DFT (r2SCAN) run on calcium peroxide (CaO₂) in Pna2₁, No. 33, -1% biaxial strain in the (001) plane finished: frequency of the lowest Γ-point optical mode (negative values denote imaginary frequencies) = 138.1 1/cm, one-third of the trace of the high-frequency dielectric tensor = 3.224, static refractive index n(0) averaged over directions = 1.796; vs measured: unstrained CaO2 (tetragonal, I4/mmm): refractive index = 1.895 (at 589 nm)
DFT (r2SCAN) run on lanthanum oxyorthosilicate (La₂SiO₅) in P2₁/c, No. 14, at 600 K finished: cubic anharmonic force as a percentage of the harmonic force at classical thermal displacements = 20, percentage share of four-phonon interactions in the scattering of heat-conducting phonons = 11, percentage contribution of tunneling to thermal conductivity = 43
hybrid DFT (HSE06) run on IrSbP in P21/c, +1.6% biaxial strain in the (001) plane finished: average electron effective mass = 0.40 m0
first-order quasi-harmonic phonons in HSE06 (with r2SCAN's k-mesh correction) run on fluorite-type nickel disilicide finished: HSE06 volume at room temperature including vibrational effects = 13.08 Å³ per atom, proportion of the positive thermal expansion contribution cancelled by negative-Grüneisen phonons at room temperature in HSE06 = 0.00 %; vs measured: volume = 13.17 Å³/atom (diffraction)